Simulation summary

## InFe2V (Fm-3m, No. 225), using the VFe2Al cell parameters
PBEsol results
mean NN distance: 2.442 angstrom
mean distance between the indium site and the 8 closest atoms: 2.442 angstrom

## LiBaAsP6 (P21/m)
an optimally tuned hybrid (PBE-based) results
tuned short-range Fock exchange fraction α: 27.2 %
spread Ω of the Wannier function used in the optimal tuning: 3.58 Å²

## c-BN, under uniaxial strain of +2.4% in the [110] direction
LDA results
atomic volume: 6 Å3/atom
lab value: unstrained BN (F-43m): volume 5.91 Å³/atom (diffraction)

## GaCuTe2 (Pna2_1, No. 33)
r2SCAN results
net magnetization: 0.0 μB/atom

## (11-20) Si2CGe surface (R3m, No. 160), 5.0 Å thick
PBEsol results
average DOS within approximately ±0.2 eV of the Fermi level: 0.302 states/eV per atom

## AlB2-type TiB2 (P6/mmm, No. 191)
LDA results
average DOS within approximately ±0.2 eV of the Fermi level: 0.123 states/eV per atom

## TiS (P-6m2)
LDA results
average electron speed at the Fermi level: 2.238 10⁵ m/s

## HgK (P-1, No. 2)
r2SCAN results
ρ_calc: 5.32 g/cm3
energy of cohesion: 0.92 eV atom⁻¹
electronic density of states at the Fermi level N(E_F): 0.37 per eV per atom
lab value: density 5.41 g/cm³ (HgK type, triclinic, X-ray density, calculated from measured cell)

## TlPO3 (P-42_1c, No. 114)
HSE06 results
calculated bandgap energy: 4.6 eV

## wurtzite CdSe (P6_3mc, No. 186), at p = 2 GPa
HSE06@PBE results
calculated bandgap energy: 1.5 eV
lab value: CdSe (P63mc) at ambient pressure: band gap 1.7 eV (bulk)

## Ti3Pt (Pm-3n)
PBEsol results
formation enthalpy: -0.7 eV atom⁻¹

## AuBa (Pm-3m, No. 221)
r2SCAN, from the optical spectrum results
intraband plasma frequency: 5.41 eV

## Ti9N (P6_322, No. 182)
r2SCAN results
ρ_calc: 4.63 g/cm3
formation energy with respect to competing phases: 22 meV per atom
energy of cohesion: 5.11 eV atom⁻¹
electronic density of states at the Fermi level N(E_F): 0.82 per eV per atom

## AlGa2Ni4Na11 (P-4m2, No. 115)
r2SCAN+rVV10 results
formation enthalpy: -0.1 eV atom⁻¹

## scheelite-type WSrO4
PET-OMAD-S (machine-learned potential) results
atomic volume: 14 Å3/atom

## Al2InAs3 (P3m1, No. 156)
PET-OMat-S (machine-learned potential) results
atomic volume: 25 Å3/atom